First-principles data

Task: estimate the optB88-vdW result for ZrSSe [P3m1, No. 156].
Answer: computed band gap 0.6 eV
In experiments on ZrSSe (alloy, P-3m1), the band gap is 1.32 eV (optical absorption).

Task: estimate the GW (G0W0 from LDA) result for Al3AsSb2 [P3m1, No. 156] (+3% strain along the [0001] axis, no transverse cell relaxation).
Answer: computed band gap 0.6 eV